DFT results

formula  space group  case  method  result  expt.
Cu<sub>5</sub>Te<sub>2</sub>Br  Pnma  -  DFT-r2SCAN  density 7.01 g/cm³; energy above competing phases 57 meV/atom; cohesive energy 3.26 eV/atom  -
CaGeF  R-3m  -  DFT-r2SCAN  magnetic moment 0.00 μB per atom  -
RbBaLaTi<sub>3</sub>O<sub>9</sub>  Cm  -  DFT-HSE06  calculated least direct gap 3.87 eV  -
ScTaC<sub>2</sub>  R-3m  -  DFT-PBE  density 8.83 g/cm³; cohesive energy 7.69 eV/atom; states at Fermi level 0.14 per eV per atom  -
PbMnF<sub>4</sub>  Cmc2<sub>1</sub>  -  DFT-PBE  largest atomic moment 4.06 μB; magnetisation 0.00 T; lead of parallel spins over the best other order -41 meV per magnetic atom  -
Ga<sub>2</sub>AlN<sub>3</sub>  P3m1  +1% (0001) biaxial strain  PBE0@PBE  calculated band gap 4.19 eV  Ga2AlN3 (alloy, P63mc): band gap = 4.09 eV (film, photoluminescence peak)
InAlP<sub>2</sub>  P3m1  -  MACE-MPA-0 (machine-learned potential)  volume 23.6 Å³ per atom  -
indium phosphide (InP)  -  -1.5% (001) biaxial strain  RPBE  volume 26.7 Å³ per atom  unstrained InP (F-43m): volume = 25.27 Å³/atom (diffraction)
MgZr2N  P-3m1  -  r2SCAN+rVV10  density 5.15 g/cm³; cohesive energy 5.61 eV/atom; states at Fermi level 0.821 per eV per atom  -
Ca<sub>3</sub>O(CN<sub>2</sub>)<sub>2</sub>  P-3m1  -  PBEsol, on the structure from r2SCAN, of the electrons alone  refractive index in PBEsol 1.884; birefringence in PBEsol 0.385  -
LaSiP3  P21/c  -  Boltzmann equation in r2SCAN  mean lattice thermal conductivity at 300 K by the Boltzmann equation in r2SCAN 4.16 W/(m K)  -
SbNS2Cl6  Immm  -  r2SCAN+D4  calculated least direct gap 1.90 eV  -
TlCaI<sub>3</sub>  R3c  -  DFT-r2SCAN  electronic permittivity by r2SCAN 4.05  -
Cs<sub>2</sub>CaP<sub>2</sub>O<sub>7</sub>  Cm  -  DFT-r2SCAN  formation energy -2.71 eV per atom  -
LaCI  C2/m  -  r2SCAN+rVV10  density 5.42 g/cm³; cohesive energy 5.57 eV/atom; states at Fermi level 0.32 per eV per atom  -
B<sub>3</sub>P<sub>3</sub>N<sub>8</sub>  P-6  -  DFT-PBE  calculated least direct gap 1.27 eV  -
HfNbCN  P3m1  -  MACE-MPA-0 (machine-learned potential)  shear modulus (Hill average) 154.7 GPa; Young's modulus (Hill average) 389.5 GPa; elastic constant C11 521.9 GPa; elastic constant C12 180.8 GPa; elastic constant C13 136.8 GPa; elastic constant C33 479.2 GPa  -
CsBSe3  P21/c  -  r2SCAN+rVV10  shear modulus 9 GPa; Young's modulus 23 GPa  -
copper(I) chloride (CuCl)  P6<sub>3</sub>  -  DFT-r2SCAN  formation energy -0.53 eV per atom  CuCl (zincblende, F-43m): formation enthalpy = -134.7 kJ/mol (298 K)
Ca2Pd3Ge  R-3m  -  DFT-r2SCAN  phonon-limited resistivity at 300 K along the best direction 8.99 μΩ cm; ratio of the highest to the lowest resistivity by direction 1.97; phonon-limited resistivity at 77 K by Ziman's formula in r2SCAN 2.40 μΩ cm; rise of the phonon-limited resistivity with temperature at 300 K in r2SCAN 0.353 % per K; Drude lifetime of the electrons at 300 K in r2SCAN 20.6 fs; plasma energy in r2SCAN 4.21 eV  -
ScAgSn  F-43m  -  PET-OMAD-S (machine-learned potential)  shear modulus (Hill average) 34.39 GPa; Young's modulus (Hill average) 90.20 GPa; elastic constant C11 109.3 GPa; elastic constant C12 64.97 GPa; elastic constant C44 46.13 GPa; Poisson's ratio (Hill average) 0.311  -
L12 TiPd<sub>3</sub>  -  -  LDA+SOC  volume 14.1 Å³ per atom  volume = 13.94 Å³/atom (diffraction)
AgBa<sub>2</sub>PF<sub>2</sub>  P6<sub>3</sub>/mmc  -  DFT-r2SCAN  magnetic moment 0.00 μB per atom  -
TiAlCu<sub>2</sub>  P4mm  -  MACE-MPA-0 (machine-learned potential)  lowest optical phonon at the zone centre (negative if imaginary) 153.6 cm⁻¹  -
Ti<sub>2</sub>TcO<sub>6</sub>  P-31m  -  r2SCAN+U  volume 10.4 Å³ per atom  -
tetragonal LaC2  I4/mmm  +2% biaxial strain in the (001) plane, other dimensions held  DFT-r2SCAN  calculated band gap 0.00 eV  unstrained LaC2 (I4/mmm): band gap = 0 eV (a metal, no gap)
V<sub>3</sub>SbH  Ama2  -  PBEsol+DMFT at 600 K with a fixed double counting, paramagnetic  paramagnet's gap by DMFT 0.0 eV; mass enhancement by DMFT 1.3; electronic heat capacity coefficient γ by DMFT, per formula unit 8.7 mJ/(mol K²); largest instantaneous local moment along one axis by DMFT 1.90 μB; paramagnet's largest lasting local moment along one axis by DMFT 0.2 μB  -
Ti<sub>2</sub>NbVO<sub>8</sub>  Immm  -2.4% (010) biaxial strain  PBE+rVV10L  density of states within about 0.4 eV of the Fermi level 0.353 states/eV per atom; spin polarisation near the Fermi level 70.39 %; largest spin moment on one atom 1.431 μB  -
Hf3InB  Pm-3m  -  DFT-PBEsol  volume 18.9 Å³ per atom  -
CaZn<sub>2</sub>O<sub>3</sub>  I4/mmm  -  rigid-ion Morse (force field)  lowest optical phonon at the zone centre (negative if imaginary) -100.3 cm⁻¹  -
tetrapotassium pyrophosphate (K<sub>4</sub>P<sub>2</sub>O<sub>7</sub>)  Amm2  -  DFT-r2SCAN  density 2.42 g/cm³; cohesive energy 4.68 eV/atom  K4P2O7 (phase not stated): density = 2.33 g/cm³
Sc<sub>2</sub>InYN<sub>4</sub>  Cmmm  -  DFT-r2SCAN  electron effective mass 0.34 electron masses  -